Computed values

r2SCAN meta-GGA gives MoLa$_{2}$O$_{6}$ (I4$_{1}$/acd) an equilibrium volume at 300 K of 15.18 Å^3/atom, a density at 300 K of 5.71 g cm⁻³, a static-lattice bulk modulus of 103 GPa, a bulk modulus at 0 K of 101 GPa, a bulk modulus at 300 K of 98 GPa and an isobaric heat capacity at 300 K of 180.0 J/(mol K). Experiment gives MoLa2O6 (I-42m) a volume of 14.85 Å³/atom (diffraction). r2SCAN meta-GGA predicts that Sn$_{3}$Zr$_{5}$B (P6$_{3}$/mcm) has an equilibrium volume at 300 K of 20.68 Å^3/atom, a density at 300 K of 7.34 g cm⁻³, a static-lattice bulk modulus of 116 GPa, a bulk modulus at 0 K of 114 GPa, a bulk modulus at 300 K of 112 GPa and an isobaric heat capacity at 300 K of 213.3 J/(mol K). r2SCAN meta-GGA gives GaSr$_{2}$SbO$_{6}$ (I4/m) an equilibrium volume at 300 K of 12.36 Å^3/atom, a density at 300 K of 6.22 g cm⁻³, a static-lattice bulk modulus of 169 GPa, a bulk modulus at 0 K of 164 GPa, a bulk modulus at 300 K of 160 GPa and an isobaric heat capacity at 300 K of 204 J/(mol K). Experiment gives it a density of 6.22 g/cm³ (tetragonal). r2SCAN meta-GGA predicts that AlN has an equilibrium volume at 300 K of 10.50 Å^3/atom, a density at 300 K of 3.24 g cm⁻³, a static-lattice bulk modulus of 210 GPa, a bulk modulus at 0 K of 205 GPa, a bulk modulus at 300 K of 204 GPa and an isobaric heat capacity at 300 K of 30.2 J/(mol K). When AlN (P63mc) is measured, the volume is 10.43 Å³/atom (diffraction), the density is 3.26 g/cm³ (2H), the bulk modulus is 210 GPa (wurtzite, derived from measured elastic constants) and the heat capacity is 30 J/(mol K) (wurtzite, 300 K). r2SCAN meta-GGA predicts that SnO$_{2}$ (Pbcn) has an equilibrium volume at 300 K of 12.10 Å^3/atom, a density at 300 K of 6.89 g cm⁻³, a static-lattice bulk modulus of 194 GPa, a bulk modulus at 0 K of 190 GPa, a bulk modulus at 300 K of 189 GPa and an isobaric heat capacity at 300 K of 55.8 J/(mol K). Experiment gives SnO2 (P42/mnm) a volume of 11.91 Å³/atom (diffraction), a bulk modulus of 212.3 GPa (single crystal, 298 K, ultrasonic pulse superposition) and a heat capacity of 52.59 J/(mol K) (298.15 K, evaluated compilation). Experiment gives SnO2 (cassiterite, P42/mnm) a density of 6.99 g/cm³ (gem-quality mineral). r2SCAN+U predicts that Mo$_{7}$La$_{7}$O$_{30}$ (R$\bar{3}$) has an equilibrium volume at 300 K of 13.29 Å^3/atom, a density at 300 K of 6.03 g cm⁻³, a static-lattice bulk modulus of 114 GPa, a bulk modulus at 0 K of 112 GPa, a bulk modulus at 300 K of 109 GPa and an isobaric heat capacity at 300 K of 854 J/(mol K). r2SCAN meta-GGA predicts that rocksaline MoMgN$_{2}$ has an equilibrium volume at 300 K of 9.74 Å^3/atom, a density at 300 K of 6.32 g cm⁻³, a static-lattice bulk modulus of 263 GPa, a bulk modulus at 0 K of 256 GPa, a bulk modulus at 300 K of 254 GPa and an isobaric heat capacity at 300 K of 68.4 J/(mol K). In the lab, it shows a volume of 9.68 Å³/atom (298 K, diffraction). r2SCAN meta-GGA gives Ge an equilibrium volume at 300 K of 22.98 Å^3/atom, a density at 300 K of 5.25 g cm⁻³, a static-lattice bulk modulus of 71 GPa, a bulk modulus at 0 K of 70 GPa, a bulk modulus at 300 K of 69 GPa and an isobaric heat capacity at 300 K of 23.1 J/(mol K). Experiment gives Ge (Fd-3m) a volume of 22.63 Å³/atom (diffraction), a density of 5.323 g/cm³ (at STP), a bulk modulus of 75 GPa (diamond, 300 K) and a heat capacity of 23.25 J/(mol K) (300 K). r2SCAN meta-GGA gives Al$_{5}$Lu$_{3}$O$_{12}$ (Ia$\bar{3}$d) an equilibrium volume at 300 K of 10.64 Å^3/atom, a density at 300 K of 6.65 g cm⁻³, a static-lattice bulk modulus of 194 GPa, a bulk modulus at 0 K of 189 GPa, a bulk modulus at 300 K of 187 GPa and an isobaric heat capacity at 300 K of 352 J/(mol K). In the lab, it shows a density of 6.7 g/cm³ (garnet, synthetic, specific gravity), a bulk modulus of 189 GPa (single crystal, from single-crystal elastic constants) and a heat capacity of 350 J/(mol K) (garnet). r2SCAN+rVV10 predicts that Pt$_{2}$Te$_{3}$ (R$\bar{3}$m) has an equilibrium volume at 300 K of 24.23 Å^3/atom, a density at 300 K of 10.59 g cm⁻³, a static-lattice bulk modulus of 51 GPa, a bulk modulus at 0 K of 50 GPa, a bulk modulus at 300 K of 45 GPa and an isobaric heat capacity at 300 K of 122.5 J/(mol K). In experiments on it, the volume is 23.54 Å³/atom (diffraction). r2SCAN meta-GGA gives α-TaBiO$_{4}$ an equilibrium volume at 300 K of 13.95 Å^3/atom, a density at 300 K of 9.01 g cm⁻³, a static-lattice bulk modulus of 105 GPa, a bulk modulus at 0 K of 103 GPa, a bulk modulus at 300 K of 102 GPa and an isobaric heat capacity at 300 K of 118.2 J/(mol K). Measurements on it find a volume of 13.72 Å³/atom (diffraction). Measurements on TaBiO4 (phase not stated) find a density of 9.149 g/cm³ (from XRD lattice parameters) and a heat capacity of 119.3 J/(mol K) (298.15 K). r2SCAN+rVV10 gives Cd5TeS4 (I-4m2) an equilibrium volume at 300 K of 26.86 Å^3/atom, a density at 300 K of 5.06 g cm⁻³, a static-lattice bulk modulus of 58 GPa, a bulk modulus at 0 K of 57 GPa, a bulk modulus at 300 K of 57 GPa and an isobaric heat capacity at 300 K of 234 J/(mol K). r2SCAN+U predicts that Cr$_{2}$Ca$_{3}$Si$_{3}$O$_{12}$ (Ia$\bar{3}$d) has an equilibrium volume at 300 K of 10.94 Å^3/atom, a density at 300 K of 3.80 g cm⁻³, a static-lattice bulk modulus of 161 GPa, a bulk modulus at 0 K of 156 GPa, a bulk modulus at 300 K of 155 GPa and an isobaric heat capacity at 300 K of 342 J/(mol K). In experiments on Cr2Ca3Si3O12 (Ia-3d), the volume is 10.79 Å³/atom (diffraction), the density is 3.8 g/cm³ (garnet (uvarovite)) and the bulk modulus is 155 GPa (uvarovite, powder, 298 K, Birch fit with B' fixed at 5, high-pressure X-ray diffraction). r2SCAN+rVV10 predicts that chalcopyrite CdGeAs$_{2}$ has an equilibrium volume at 300 K of 25.09 Å^3/atom, a density at 300 K of 5.54 g cm⁻³, a static-lattice bulk modulus of 64 GPa, a bulk modulus at 0 K of 63 GPa, a bulk modulus at 300 K of 62 GPa and an isobaric heat capacity at 300 K of 94.4 J/(mol K). In experiments on it, the density is 5.6 g/cm³ (chalcopyrite, pycnometric), the bulk modulus is 69.7 GPa and the heat capacity is 96 J/(mol K). r2SCAN meta-GGA predicts that Nb$_{5}$Ba$_{2}$O$_{9}$ (P4/mmm) has an equilibrium volume at 300 K of 13.50 Å^3/atom, a density at 300 K of 6.79 g cm⁻³, a static-lattice bulk modulus of 192 GPa, a bulk modulus at 0 K of 187 GPa, a bulk modulus at 300 K of 184 GPa and an isobaric heat capacity at 300 K of 328 J/(mol K). Experimentally, Nb5Ba2O9 (P4/mmm) has a volume of 13.29 Å³/atom (diffraction). r2SCAN+rVV10 predicts that HgCdTe2 (P-4m2) has an equilibrium volume at 300 K of 34.81 Å^3/atom, a density at 300 K of 6.78 g cm⁻³, a static-lattice bulk modulus of 43 GPa, a bulk modulus at 0 K of 42 GPa, a bulk modulus at 300 K of 42 GPa and an isobaric heat capacity at 300 K of 98.0 J/(mol K).